Q: What does r2SCAN+U give for Mn2PdO6 [Pbcn]?
A: The calculated Eg^dir is 0.96 eV.

Task: estimate the HSE06 result for YHSe [P-6m2].
Answer: calculated Eg^dir 2.73 eV and calculated Eg^SOC 2.29 eV

Task: estimate the HSE06 result for cryolite-type potassium hexafluoroyttrate [P21/c].
Answer: calculated Eg^dir 8.68 eV

Q: What does HSE06 give for hexagonal dysprosium ferrite [P63cm] (remark: 4f levels left out)?
A: The calculated Eg^dir is 3.07 eV.
Experimentally, DyFeO3 (Pnma) has a band gap of 2.1 eV (nanostructure).

Q: What does HSE06 give for pseudo-hollandite TlCr5Se8?
A: The calculated Eg^dir is 1.06 eV.

Task: estimate the r2SCAN+rVV10 result for MnOSe [Pnma].
Answer: calculated Eg^dir 0.71 eV

Q: What does HSE06 give for PbCePa2O8 [I-4m2]?
A: The calculated Eg^dir is 1.43 eV, the calculated Eg^SOC is 1.19 eV and the calculated smallest same-k valence-to-conduction gap with SOC is 1.28 eV.

Task: estimate the r2SCAN+U result for Ba9Ca3La4Fe8O30 [P1].
Answer: calculated Eg^dir 2.87 eV

Q: What does r²SCAN give for Er3BeCrS7 [P63] (remark: 4f levels left out)?
A: The calculated Eg^dir is 1.46 eV.

Task: estimate the HSE06 result for Na2(H2SeO3)(SeO4)·H2O [Cmc21].
Answer: calculated Eg^dir 6.36 eV and calculated Eg^SOC 6.31 eV

Q: What does HSE06 give for CaYAlGeO6 [Pc]?
A: The calculated Eg^dir is 6.47 eV, the calculated density is 5.26 g/cm^3 and the energy relative to competing phases is 65 meV atom⁻¹.

Q: What does r²SCAN give for YBeZrN3 [Cmcm] (treated as non-magnetic)?
A: The calculated Eg^dir is 0.79 eV.

Q: What does r2SCAN+rVV10 give for C16H14MnN3O4 [P-1]?
A: The calculated Eg^dir is 2.52 eV.

Q: What does HSE06 give for CuGe3SbSe5 [P3m1]?
A: The calculated Eg^dir is 0.53 eV, the calculated density is 5.79 g/cm^3 and the energy relative to competing phases is 113 meV atom⁻¹.

Q: What does r2SCAN+U give for CuNi3O4 [Cmmm]?
A: The calculated Eg^dir is 0.92 eV.

Task: estimate the HSE06 result for orthorhombic perchlorate of potash.
Answer: calculated Eg^dir 8.04 eV
Experimentally, it has a band gap of 6.0 eV (approximate value).

Q: What does HSEsol give for Na2S2O7 [C2]?
A: The calculated Eg^dir is 7.41 eV, the calculated density is 2.56 g/cm^3 and the energy relative to competing phases is 26 meV atom⁻¹.
In the lab, Na2S2O7 (P-1) shows a density of 2.658 g/cm³ (298 K).

Q: What does r2SCAN+U give for SrW2O6 [C2/m]?
A: The calculated Eg^dir is 2.01 eV and the calculated Eg^SOC is 1.91 eV.

Task: estimate the HSE06 result for FrGdZnS3 [Cmcm].
Answer: calculated Eg^dir 3.69 eV and calculated Eg^SOC 3.59 eV

Q: What does HSE06 give for CsSi [I41/acd]?
A: The calculated Eg^dir is 1.77 eV and the calculated Eg^SOC is 1.75 eV.

Task: estimate the HSE06 result for ZnPt2O5 [Pmn21].
Answer: calculated Eg^dir 1.91 eV, calculated density 10.27 g/cm^3 and energy relative to competing phases 28 meV atom⁻¹

Q: What does HSE06 give for neodymium tin oxide [Fd-3m] (remark: 4f levels left out)?
A: The calculated Eg^dir is 4.45 eV and the calculated Eg^SOC is 4.43 eV.
Measurements on Nd2Sn2O7 (Fd-3m) find a band gap of 3.5 eV (pyrochlore).

Task: estimate the HSE06 result for Ba6BiSe4 [Cmcm].
Answer: calculated Eg^dir 0.14 eV

Q: What does HSE06 give for β′-molybdic oxide?
A: The calculated Eg^dir is 2.83 eV and the calculated Eg^SOC is 2.82 eV.
In the lab, MoO3 (orthorhombic alpha-MoO3, Pnma) shows a smallest direct gap of 3.2 eV (nanostructure, diffuse reflectance spectroscopy). In the lab, MoO3 (α) shows a band gap of 3.0 eV (approximate, reported values vary from 2.7 to 3.2 eV).

Task: estimate the r2SCANh result for lanthanum orthoniobate [P21/c].
Answer: calculated Eg^dir 4.82 eV, calculated density 5.76 g/cm^3 and energy relative to competing phases 94 meV atom⁻¹
Experimentally, LaNbO4 (C2/c) has an optical gap of 4.35 eV (from a fit that allows for excitons, at an unstated temperature, by diffuse reflectance, on a powder). Experimentally, LaNbO4 (monoclinic, C2/c) has a density of 5.906 g/cm³ (powder, X-ray density, XRD unit cell).

Task: estimate the HSE06 result for C18H14N4O2 [P-1].
Answer: calculated Eg^dir 3.88 eV and calculated Eg^SOC 3.82 eV

Task: estimate the HSE06+D3 result for rock-salt nickel monoxide (remark: D3 may have made this false).
Answer: calculated Eg^dir 5.02 eV
In experiments on NiO (R-3m), the band gap is 4.0 eV (powder, O K-edge x-ray emission and absorption).

Task: estimate the HSE06 result for Cs2Tm2HfS6 [C2/m] (remark: 4f levels left out).
Answer: calculated Eg^dir 3.29 eV, calculated Eg^SOC 2.83 eV and calculated smallest same-k valence-to-conduction gap with SOC 3.27 eV

Task: estimate the r2SCAN+U result for KFePdO4 [P2/m].
Answer: calculated Eg^dir 1.49 eV

Q: What does r2SCAN+rVV10 give for CoOs(NH3)6(SCN)6 [P-1]?
A: The calculated Eg^dir is 0.72 eV and the calculated Eg^SOC is 0.66 eV.

Task: estimate the HSE06 result for CuAgP4 [P21/c].
Answer: calculated Eg^dir 1.49 eV

Q: What does HSE06 give for rubidium vanadyl phosphate [P212121]?
A: The calculated Eg^dir is 4.38 eV.